Task: estimate the r2SCAN meta-GGA result for RuRhPdPt (P4mm).
Answer: d_NN(Ru–Rh) 2.61 Å, shortest Pd–Pd bond length 2.71 Å and shortest Pt–Pt bond length 2.71 Å

Q: What does r2SCAN+U give for GdY3Fe4O12 (Pm)?
A: The effective density of states in the valence band at room temperature is 1.2e+20 per cm³, the E(VB) − E(VB−1) in the spin channel of the valence-band maximum is 0.00 eV and the absolute energy difference between the majority- and minority-spin VBMs is 0.00 eV.

Task: estimate the r2SCAN meta-GGA result for Sr2Cu2Ga3 (C2/m).
Answer: unscreened Drude plasma energy 4.34 eV, lowest bare plasma energy over all polarisations 3.58 eV, lowest volume plasmon energy E_p 11.90 eV, plasmonic figure of merit −ε′/ε″ at 633 nm 0.26, fraction of incident sunlight absorbed by an opaque specimen 40 % and fraction of daylight transmitted by a 10-nm-thick film 28 %

Q: What does r2SCAN+U give for Fe3Sb(PO4)6 (R3)?
A: The C15 is 1.5 GPa.

Task: estimate the SOGGA11 result for a substitutional Nb impurity at the Ge site in stannite-type Cu2ZnGeS4 (1 out of 5).
Answer: net spin magnetization integrated over the cell 0.926 μ_B and maximum site-projected spin moment 0.541 μ_B

Q: What does r2SCAN+SOC give for hole transport in LiIn(IO3)4 (P-1) (remark: The holes are so heavy that they may hop rather than move in bands, which the calculation assumes)?
A: The (PF/τ)_max (300 K) is 5.9 ×10¹⁰ W/(m K² s), the (PF/τ)_max (600 K) is 8.7 ×10¹⁰ W/(m K² s) and the (PF/τ)_max (900 K) is 11 ×10¹⁰ W/(m K² s).

Q: What does r2SCAN meta-GGA give for HfFePt2 (I4/mmm)?
A: The unscreened Drude plasma energy is 5.04 eV, the lowest bare plasma energy over all polarisations is 4.48 eV, the lowest volume plasmon energy E_p is 14.25 eV, the fraction of incident sunlight absorbed by an opaque specimen is 46 %, the fraction of daylight transmitted by a 10-nm-thick film is 19 % and the hyperbolic window width is 0.00 eV.

Task: estimate the r2SCAN+rVV10 result for Li(110)/Nb4O5(100).
Answer: work of separation per unit area 2.57 J/m², shortest interatomic distance across the interface 1.84 Å and contact potential -0.706 eV

Q: What does PET-OMAD-S+D3(BJ) (machine-learned potential) give for ordered Mg0.2Cd0.8S (I-4) (remark: without LO-TO splitting)?
A: The highest phonon wavenumber at q = 0 (without LO–TO splitting) is 356 cm⁻¹.

Q: What does GGA-PBEsol give for Pt2Al (P63/mmc)?
A: The E_form is -0.81 eV atom⁻¹.
As measured, Pt2Al (Pmma) has a formation enthalpy of -264 kJ/mol (quoted from the de Boer 1988 and Pretorius 1991 compilations).

Task: estimate the PBE0 result for Ba2V4Te3O18 (C2/c).
Answer: E_form -2.15 eV atom⁻¹

Q: What does r2SCAN meta-GGA give for Ni8Si2As (C2/m)?
A: The lightness in the CIE L*a*b* color space is 78, the a* is 0.00, the CIELAB b* is 7 and the C*_ab is 7.

Q: What does r2SCAN+U give for the (010) face of NiMnP2O7 (C2)?
A: The surface energy is 0.91 J/m².

Task: estimate the r2SCAN+SOC result for holes in AgIn5S8 (F-43m) (remark: The undoped crystal's own electrons and holes change the coefficient by 10 μV/K or more up to 10¹⁹ per cm³ at 600 K and up to 10²⁰ at 900 K, and the second set's often at heavier doping and lower temperature too. Those values, of which some even have their sign reversed, hang on the gap, and on giving electrons and holes the same relaxation time. r2SCAN usually makes a gap too narrow. HSE06 gives these bands a gap of 0.95 eV).
Answer: Seebeck coefficient S at T = 600 K and doping concentration 1e+18 cm⁻³ -204 μV K⁻¹, Seebeck coefficient S at T = 600 K and doping concentration 1e+19 cm⁻³ 416 μV K⁻¹, Seebeck coefficient S at T = 600 K and doping concentration 1e+20 cm⁻³ 398 μV K⁻¹ and Seebeck coefficient S at T = 600 K and doping concentration 1e+21 cm⁻³ 200 μV K⁻¹

Q: What does r2SCAN+rVV10 give for SrThP2 (R-3m)?
A: The absolute value of the nuclear quadrupole coupling constant of thorium is 647 MHz, the position of the highest-frequency peak in the thorium NQR spectrum is 194 MHz, the V_zz at the P nucleus is 0.58 ×10²¹ V/m² and the asymmetry parameter η of the P EFG tensor is 0.00.

Task: estimate the PET-OMat-S (machine-learned potential) result for LaZr3 (P4/mmm).
Answer: mean atomic volume 25.8 Å3/atom

Q: What does r2SCAN+rVV10 with HSE06 band edges give for a Te vacancy in In2Te3 (I41md) (Wyckoff site 8b, x = 0, y = 0.24, z = 0.23)?
A: The zero-phonon line for hole capture in charge state -1 is 1.24 eV, the relaxation energy E_rel (hole capture, initial charge -1) is 0.56 eV, the average phonon energy for hole capture in charge state -1 is 9 meV, the S (Huang–Rhys, lower bound) for h⁺ capture at q = -1 is 63.2, the classical barrier ΔE_b for non-radiative hole capture in the -1 charge state is 0.20 eV and the emission peak energy for radiative hole capture in charge state -1 is 0.68 eV.

Task: estimate the HSE06 hybrid DFT result for AcCrGeO6 (P-31c).
Answer: calculated VBM–CBM gap 2.36 eV

Task: estimate the r2SCAN meta-GGA result for ZrFeGe2 (P4/nmm).
Answer: C11 213 GPa, C12 103 GPa, C13 82.5 GPa, C33 184 GPa, C44 91.3 GPa and C66 119 GPa

Q: What does derived from G₀W₀@HSE06 give for La2Si3O9 (P63/m)?
A: The G₀W₀ quasiparticle gap opening relative to HSE06 is 1.52 eV.

Task: estimate the r2SCAN shifted to the HSE06 gap result for Sr2V2O7 (Cmc21).
Answer: refractive index n_a at 589 nm 2.43, real part of the refractive index for E ∥ b at 589 nm 2.31 and refractive index along the c axis at 589 nm 2.31

Task: estimate the HSE06 hybrid DFT result for antisite As on the Ga sublattice in ordered GaAs0.875P0.125 (F-43m) (Wyckoff position 16e at (0.13, 0.13, 0.13)) (remark: further charges may be stable).
Answer: charge-state transition level (+/2+) referenced to the VBM 0.54 eV, charge-state transition level (+/2+) under the CBM 0.95 eV, charge-state transition level (0/+) referenced to the VBM 0.86 eV and charge-state transition level (0/+) under the CBM 0.63 eV

Q: What does r2SCAN meta-GGA give for Na3Mn2TiS6 (C2/m)?
A: The d_NN(Ti–S) is 2.43 Å, the d_NN(Mn–S) is 2.48 Å and the d_NN(Na–S) is 2.81 Å.

Task: estimate the CAM-B3LYP result for PbYAgS2Se (Cmcm) (on the lattice of BaYAgS2Se).
Answer: frequency of the lowest Γ-point optical mode (negative values denote imaginary frequencies) -65.44 cm⁻¹